DFT results

Formula & Space group & System & lab value & Method & Remark & Result \\
\hline
UAu2Si2 & I4/mmm & - & - & r²SCAN & - & average net Bader charge per U atom 1.61 e; average net Bader charge per Au atom -0.84 e; average net Bader charge per Si atom 0.03 e \\
In3AlN2As2 & Pm & - & - & r²SCAN & - & V/N 22.2 Å³/atom \\
monoclinic SmTaO4 & P2/c, No. 13 & at 300 kelvin & - & r²SCAN & - & intragrain lattice thermal conductivity along a for a grain size of 100 nm 5.2 W m-1 K-1; intragranular κ_lat along the b axis (grain size 100 nm) 4.0 W m-1 K-1; intragrain lattice thermal conductivity along c for a grain size of 100 nm 5.5 W m-1 K-1 \\
Ga3AlN2P2 & P1 & neutral Al-on-P antisite (site 3 of 4), 32-atom cell, from the pure elements & - & PET-MAD-S 1.6 (machine-learned potential) & - & defect formation enthalpy ΔHf 2.70 eV \\
Rb2Li2ZrTe4 & C222 & - & - & r2SCAN+rVV10 shifted to the HSE06 gap & - & n (E ∥ a, λ = 589 nm) 2.54; refractive index nb at 589 nm 2.54; n (E ∥ c, λ = 589 nm) 2.49 \\
rhombohedral Pd4Ga3Al & R3, No. 146 & - & - & r²SCAN & - & 4d orbital population per Pd atom (occupied states) 9.3; occupied Pd 4d band center relative to the Fermi level -3.58 eV; 4s orbital population per Ga atom (occupied states) 1.1; occupied Ga 4s band center relative to the Fermi level -6.87 eV; 4p orbital population per Ga atom (occupied states) 2.1; occupied Ga 4p band center relative to the Fermi level -3.89 eV \\
cubic CuPt2Se4 & Fd-3m, No. 227 & - & - & r²SCAN & - & N_3d(EF) of Cu in states/(eV·Cu atom) 0.13; N_5d(EF) of Pt in states/(eV·Pt atom) 0.74; N_4p(EF) of Se in states/(eV·Se atom) 0.47 \\
tetragonal Y2Sc4In2PN & I4/mmm, No. 139 & - & - & r²SCAN & - & theoretical density 4.766 g/cm3; mean nearest-neighbour (NN) spacing 2.493 angstrom; lattice parameter along the a axis 6.649 angstrom; c-axis length 9.965 angstrom; avg. distance from N to its 6 NNs 2.263 angstrom; avg. distance from P to its 6 NNs 2.532 angstrom \\
NiAl (110)–Ta-terminated TaN (10−11) (tungsten carbide type) interface & - & - & - & r2SCAN+rVV10 & - & ideal work of separation 3.53 J/m^2; work of adhesion (limited to the metal's work of cohesion) 3.53 J/m^2; equilibrium contact angle 40 degrees; equilibrium interface separation deq 2.31 angstrom \\
triclinic KCu5V3O13 & P-1, No. 2 & - & - & HSE06 & - & maximum absolute local magnetic moment on Cu (atomic-sphere integration) 0.77 μB \\
monoclinic GeSi2S6 & C2/c, No. 15 & at 600 kelvin & - & r²SCAN & - & 50% thermal conductivity accumulation frequency 39 cm^-1; 90% thermal conductivity accumulation frequency 144 cm^-1 \\
tetragonal NbRh2Pt & P4/mmm, No. 123 & neutral Rh on the Nb site, 32-atom cell, μi = μi(pure element) & - & mBEEF & doubtful: it includes the strain energy of another functional's geometry & defect formation enthalpy ΔHf 3.18 eV \\
a-ZrO2 covered by BaSn & - & - & - & r²SCAN & a learned potential made the glass & Φm,vac (separated metal slab) 2.361 eV; W_sep (unrelaxed) 2.121 J/m^2 \\
orthorhombic VCrPt4 & Pmmm, No. 47 & -3% [010] uniaxial strain & - & HSE06 & doubtful: the cells may be in different spin or electronic states, so their differences needn't come from the stated change & net spin moment 0.78 Bohr magnetons per atom \\
cubic ScAl3 (100)/monoclinic LaNbO4 (010) junction & - & - & - & r2SCAN+rVV10 & this method failed a lab check: work of separation & ideal work of separation 1.16 J/m^2 \\
SmErNCl3 & C2/m & - & - & r2SCAN+rVV10 shifted to the HSE06 gap & - & refractive index for 589 nm light polarised at an angle of 23° to the a-axis 2.00; RI at 589 nm (51° from the c axis) 2.07; refractive index nb at 589 nm 2.07 \\
tetragonal YRhCu2 & I4/mmm, No. 139 & - & - & r²SCAN & - & N_4d(EF) of Y in states/(eV·Y atom) 0.32; N_4d(EF) of Rh in states/(eV·Rh atom) 0.21; N_3d(EF) of Cu in states/(eV·Cu atom) 0.036 \\
CoNiAs4 & P2/m & - & - & r²SCAN & - & imaginary part of the interband dielectric function at 0.5 eV 8.6; imaginary part of the interband dielectric function at 0.75 eV 13; imaginary part of the interband dielectric function at 1 eV 13; imaginary part of the interband dielectric function at 1.25 eV 23; imaginary part of the interband dielectric function at 1.5 eV 22; imaginary part of the interband dielectric function at 2 eV 24 \\
tetragonal CrAlF6 & P4/mmm, No. 123 & 33% unlike-species pairs, P4/mmm ordering & - & LDA & doubtful: it includes the strain energy of another functional's geometry & energy relative to the Fm-3m ordering 17.32 meV atom⁻¹ \\
In7GaO12 & C2/c & Mg on Ga's site, in the growth that favours it most & - & r2SCAN with HSE06 band edges & - & energy of formation for net charge +1 with the electron chemical potential at the VBM 1.94 eV; energy of formation for net charge 0 with the electron chemical potential at the VBM 1.94 eV; energy of formation for net charge -1 with the electron chemical potential at the VBM 2.81 eV \\
Hf3Zr4TiN8 & R-3m & - & - & r²SCAN & - & g(EF) 0.34 per eV per atom \\
rock salt HfN & Fm-3m, No. 225 & - & HfN (Fm-3m): plasma energy 7.3 eV (film, 295 K, Drude-Lorentz fit to published optical spectra) & r²SCAN & - & plasma frequency ωp 9.3 eV; RMS Fermi speed 1.14 ×10⁶ m/s; spin-summed Fermi-level DOS 0.30 per eV per atom; EPC constant λ 0.96; λtr 1.32; phonon energy at 50% of the integrated transport EPC strength λtr 16 meV \\
orthorhombic Cu2GeTe3 (101)/thortveitite-type In2Si2O7 (010) junction & - & - & - & r2SCAN+rVV10 & this method failed a lab check: work of separation & ideal work of separation 1.12 J/m^2 \\
tetragonal RhPt6Ag & P4/mmm, No. 123 & - & - & r²SCAN & - & μ_0M_s 0.28 T; spin polarization at EF -4 % \\